Crystal; Symmetry; System; Theory; Remark; Result; lab value
Ge3Si13; P1; (12-1) surface, ending in Ge2Si6 over GeSi7; r2SCAN; -; electron work function 4.8 eV; -
SbAl₄PAs₄; #44; P = 2 GPa; HSE06; -; calculated VBM–CBM gap 0.0 eV; -
Au₃GeP₇; #11; conduction electrons; HSE06 + SOC; -; "absolute Seebeck coefficient S(T = 600 K) at doping level N = 1e+18 cm⁻³ -9 uV/K; absolute Seebeck coefficient S(T = 600 K) at doping level N = 1e+19 cm⁻³ -21 uV/K; absolute Seebeck coefficient S(T = 600 K) at doping level N = 1e+20 cm⁻³ -86 uV/K; absolute Seebeck coefficient S(T = 600 K) at doping level N = 1e+21 cm⁻³ -37 uV/K"; -
LuFeC₂; #38; -; r2SCAN; -; DOS at EF 0.41 per eV per atom; -
ThCr2Si2-type LaCo₂P₂(105) slab; -; -; r2SCAN; -; electron work function 3.1 eV; -
AlCl3; R-3; sheet, 4 layers; r2SCAN+rVV10; -; surface electron affinity (EA) 2.2 eV; -
DyZn3; Pnma; -; r2SCAN; -; "reflectance trough wavelength 480 nm; dip reflectivity R_dip 53 %"; -
Fm-3m Co2MnGe(100) on Fm-3m CaS(100); -; -; r2SCAN+rVV10; this method failed a lab check: work of separation; work of separation (WoS) 1.33 J m⁻²; -
ordered Mg₀.₅Cd₀.₅Se; #115; lithium at the cadmium position (LiCd); r2SCAN+rVV10 with HSE06 band edges; further charges may be stable; "zero-phonon line for electron capture in charge state 0 1.88 eV; relaxation energy for electron capture in charge state 0 0.66 eV; average phonon energy ⟨ħω⟩ for electron trapping at a defect of charge 0 23 meV; S (Huang–Rhys, lower bound) for e⁻ capture at q = 0 27.9; classical barrier for electron capture by multiphonon emission at a center of charge 0 0.57 eV; emission peak energy for radiative electron capture in charge state 0 1.23 eV"; -
Ru₃RhSn₈; #89; -; MACE-MPA-0 (machine-learned potential); -; volume 20 Å3/atom; -
Ca₅PdO₆; #12; -; r2SCAN shifted to the HSE06 gap; -; "static refractive index n(0) 1.99; high-frequency dielectric constant 3.98; refractive index n (λ = 589 nm) 2.07; long-wavelength birefringence 0.012; birefringence Δn at 589 nm 0.029; Abbe value 15"; -
La₂RhTe; #166; -; r2SCAN+rVV10; -; "absorption cross section per particle volume (C_abs/V) for a small sphere immersed in water, 400 to 700 nm 11 μm²/μm³; absorption cross section per particle volume (C_abs/V) for a small sphere immersed in water, 700 to 1350 nm 6.8 μm²/μm³"; -
Ba5P4; Cmce; (001) surface, 12.5 Å film; HSE06; -; surface electron affinity (EA) 1.1 eV; -
Zr₄SiN₂; #63; -; r2SCAN; -; "spectral extent of optical hyperbolicity 0.00 eV; average interband ε₂ between 800 and 2500 nm 37"; -
Te-Ge-As glass (14 at.% Ge and 8 at.% As, balance Te); -; -; r2SCAN+rVV10; a learned potential made the glass; "harmonic cV at 100 K 0.176 J/g·K; harmonic cV at 150 K 0.195 J/g·K; harmonic cV at 200 K 0.203 J/g·K; harmonic cV at 250 K 0.207 J/g·K; harmonic cV at 300 K 0.210 J/g·K; harmonic cV at 400 K 0.212 J/g·K"; -
zinc indium aluminum oxide glass (Zn₀.₅₃In₀.₃₄Al₀.₁₃O₁.₂₃₅); -; -; r2SCAN+rVV10; a learned potential made the glass; volumetric mass density 5.77 g/cm3; -
Ca3WO6; P21/c; +1.2% biaxial strain in the (100) plane; PBEsol; -; calculated VBM–CBM gap 3.2 eV; unstrained Ca3WO6 (P21/c): band gap 3.6 eV (powder, diffuse reflectance)
cubic Al(100)/tetragonal Bi₂O₂Se(103) interface, lattice match 2; -; -; r2SCAN+rVV10; this method failed a lab check: work of separation; work of separation (WoS) 1.24 J m⁻²; -
Y₃Mg₃CuZn₂; #189; -; r2SCAN; -; bulk modulus 61 GPa; -
Ba₂MoO₅; #33; T = 300 K; r2SCAN; -; "frequency at 50% cumulative lattice thermal conductivity for 100 nm grains 47 cm⁻¹; frequency at 90% cumulative lattice thermal conductivity for 100 nm grains 283 cm⁻¹"; -
BiGeTe3; P-31m; -; HSE06 + SOC; -; "a-axis electrical conductivity per relaxation time σ/τ of the undoped material at 300 K 0.091 ×10¹⁸ per Ω m s; a-axis electrical conductivity per relaxation time σ/τ of the undoped material at 600 K 0.66 ×10¹⁸ per Ω m s; a-axis electrical conductivity per relaxation time σ/τ of the undoped material at 900 K 1.8 ×10¹⁸ per Ω m s; intrinsic σ/τ along c at 300 K 0.040 ×10¹⁸ per Ω m s; intrinsic σ/τ along c at 600 K 0.25 ×10¹⁸ per Ω m s; intrinsic σ/τ along c at 900 K 0.75 ×10¹⁸ per Ω m s"; -
AlN (aluminum nitride); -; hafnium-silicon pair (HfAl–SiAl); HSE06; -; "E_bind (energy released on pairing) for (Hf(Al)–Si(Al))•• from Hf(Al)• + Si(Al)• -0.49 eV; E_bind (energy released on pairing) for (Hf(Al)–Si(Al))• from Hf(Al)× + Si(Al)• 0.12 eV; E_bind (energy released on pairing) for (Hf(Al)–Si(Al))× from Hf(Al)′ + Si(Al)• 0.92 eV; E_bind (energy released on pairing) for (Hf(Al)–Si(Al))′ from Hf(Al)′ + Si(Al)• + e⁻ 1.59 eV"; -
YMn₂AsN; #63; -; r2SCAN; -; "Y 4d projected DOS at the Fermi level (states/eV per Y atom) 0.34; Mn 3d projected DOS at the Fermi level (states/eV per Mn atom) 0.63; As 4s projected DOS at the Fermi level (states/eV per As atom) 0.012; As 4p projected DOS at the Fermi level (states/eV per As atom) 0.14; N 2p projected DOS at the Fermi level (states/eV per N atom) 0.070"; -
AgUVO6; P21/c; -; r2SCAN; -; "convex hull distance ΔE_hull 0.0 meV per atom; atomisation energy per atom 5.82 eV/atom; crystal density 6.23 g/cm3; formation energy per atom including spin-orbit coupling -2.494 eV/atom"; -